First-principles data

## alpha-ditantalum carbide in P-3m1, (0001) biaxial strain, ε∥ = -3.6%, ε⊥ = 0
PBEsol results
mean nearest-neighbour (NN) spacing: 2.135 Å
minimum first-shell distance around C: 2.135 Å
distance from C to its farthest first-shell neighbor: 2.135 Å

## LiAuF6 in R-3
HSE06 with spin-orbit coupling results
theoretical band-gap energy: 4.29 eV

## B2 Na1 Ni3 in P6222
r2SCAN results
mass per unit volume: 6.08 g cm⁻³
E_coh: 4.77 eV atom⁻¹
Fermi-level density of states: 0.20 per eV per atom

## ReOs in Pmma
PBE results
shear modulus: 236 GPa
Young's modulus E: 588 GPa

## NaLiCl2 in R-3m, (11-20) surface, 5.6 Å film
PBE+D3(BJ) results
surface electron affinity χ: 1.90 eV

## beryllium-doped c-BN with a doping level of 10^18.82 cm⁻³, grown in 10^−1 bar of hydrogen at 1100 °C (anion share 0.3) and post-annealed at 700 °C
Our DFT code (r2SCAN) results
remark: hydrogen from H2 or its compound with the anion, whichever gives it the lower chemical potential
log10 of the free hole concentration p in cm⁻³: 18.13
compensating charge density (log10 of the value in cm⁻³): 14.89
dopant supersaturation: 0.803 eV

## Fe2 La1 P2 in I4/mmm, double counting: fixed, kelvin: 600
PBEsol+DMFT at 600 K with a fixed double counting results
magnetic-ion contribution to the states at the poorer edge of the DMFT gap (0 if there is no gap or a wide band sets it): 0.0 %

## KSrTa2O6 in P4/mmm
r2SCAN+rVV10 results
energy width ΔE of the transparent range above the lowest plasmon resonance: 2.89 eV
width of the spectral range with hyperbolic behavior: 0.00 eV
chroma: 57
lightness in CIE L*a*b* colour space: 24
redness (a*): 57
b* color value (+ yellow, − blue): 0.00

## L12 PtAu3
PBEsol results
ω_max(Γ) of the simulation cell: 162.9 cm⁻¹
mixing energy relative to Pt and Au in the Fm-3m structure: 41.93 meV/atom

## delta-TiH2 in Fm-3m, -1% biaxial strain in the (001) plane
r2SCAN results
average volume per atom: 7.2 Å^3/atom
experiment: unstrained TiH2 (Fm-3m): volume = 7.25 Å³/atom (diffraction)

## ferroelectric lithium metatantalate
HSE06 results
theoretical direct gap Eg^dir: 5.45 eV
mass per unit volume: 7.45 g cm⁻³
formation energy with respect to competing phases: -38 meV/atom
experiment: smallest direct gap = 4.9 eV (298 K), density = 7.45 g/cm³ (trigonal, single crystal, 298 K)

## cubic indium(III) phosphide in F-43m
RPBE results
theoretical minimum vertical band gap: 0.838 eV
experiment: band gap = 1.29 eV (zincblende, 300 K)

## Ag1 Ba1 Bi1 In2 in I4mm
anisotropic Eliashberg theory in PBEsol results
anisotropic Eliashberg Tc: 0.9 K

## Cd1 S2 Sn1 in R3m
PBEsol results
mass per unit volume: 4.337 g cm⁻³
mean nearest-neighbour (NN) spacing: 2.573 Å
lattice constant a: 4.077 Å
length of lattice vector c: 23.56 Å
average of the 4 shortest interatomic distances from the Sn site: 2.804 Å

## Lu2 Mg1 Se4 in Imma
r2SCAN+rVV10 results
theoretical band-gap energy: 1.51 eV

## WC-type tantalum mononitride
rev-vdW-DF2 results
mean density of states in a window of roughly ±0.2 eV centred on EF: 0.035 states/eV per atom

## Li2 N2 Ti1 in Pmma
HSE06 results
theoretical direct gap Eg^dir: 2.81 eV
mass per unit volume: 2.84 g cm⁻³

## Li1 Ni1 Sn2 in P-3m1
r2SCAN results
average volume per atom: 20.1 Å^3/atom

## BiSCl in Pmmn
r2SCAN+rVV10 results
mass per unit volume: 5.53 g cm⁻³
E_coh: 3.08 eV atom⁻¹
experiment: BiSCl (Pnma): density = 6.04 g/cm³ (298 K, X-ray)

## B2 S4 Sr1 in I422
r2SCAN results
formation energy: -1.10 eV atom⁻¹

## B1 scandium monoarsenide
PBE results
average volume per atom: 20.7 Å^3/atom
experiment: volume = 20.39 Å³/atom (diffraction)

## Al1 B1 N1 P1 in P3m1, uniaxial ε_[1-100] = -1.5%, ε⊥ = 0
HSE06 results
theoretical minimum vertical band gap: 2.168 eV

## Al1 La1 Mg1 in Imma
r2SCAN results
average volume per atom: 24.9 Å^3/atom

## C3 Mg2 O3 Ti4 in P-3m1
PBEsol results
net magnetic moment μ: 0.00 μ_B/atom

## Cu1 Si1 Sr1 in P-6m2
r2SCAN results
minimum plasma frequency over polarization directions: 1.68 eV
flat-surface solar absorptance: 40 %
−ε′/ε″ (800 nm): 0.66
optical reflectivity at a wavelength of 800 nm: 62 %
T_vis (daylight, 10 nm thick film): 50 %
absolute reflectance anisotropy between polarizations at 800 nm: 46 points

## B1 Be1 Li1 O3 in Cc
at 0 K, r2SCAN results
max. clamped EO coefficient rij: 1.57 pm/V
clamped n³r along the optimal direction: 7.1 pm/V
maximum clamped n³r/ε (ε along the applied field): 0.68 pm/V

## P3 Pd9 Sb2 Sr1 in P63/mmc
r2SCAN results
frequency shift per unit pressure of the highest Gamma-point phonon: 5.96 cm⁻¹ per GPa
mode Grüneisen parameter of the highest-frequency zone-center phonon: 1.73
dω/dP of the highest Raman-active mode: 5.96 cm⁻¹ per GPa
min. mode Gruneisen parameter at Γ (wavenumbers over 50 cm⁻¹): 0.87
bulk modulus K under hydrostatic loading: 124 GPa
maximum zone-center phonon frequency without the nonanalytic correction: 427 cm⁻¹

## rutile zinc difluoride, at 8 gigapascals
HSE06 results
theoretical band-gap energy: 6.15 eV
experiment: ZnF2 (P42/mnm) at ambient pressure: band gap = 7.0 eV

## Sr3Pd2As2 in C2/m, (001) surface
r2SCAN results
γ_surf: 0.55 J m-2

## Ba in 30 nm of Al9Ga11In16N36
VASP (PBE+U) results
trap energy ET − EV: 1.109 eV
energy barrier for electron capture: 0.203 eV
base-10 logarithm of the SRH lifetime τ_SRH: -7.41 s

## L12 ScAl3 in Pm-3m
r2SCAN results
width of the spectral range with hyperbolic behavior: 0.00 eV
chroma: 3
lightness in CIE L*a*b* colour space: 84
redness (a*): -3
b* color value (+ yellow, − blue): 1
minimum plasma frequency over polarization directions: 5.91 eV

## Ag1 Ba1 Cu1 La1 O4 in P4mm, double counting: following, kelvin: 600
PBEsol+DMFT at 600 K results
magnetic-ion contribution to the states at the poorer edge of the DMFT gap (0 if there is no gap or a wide band sets it): 17 %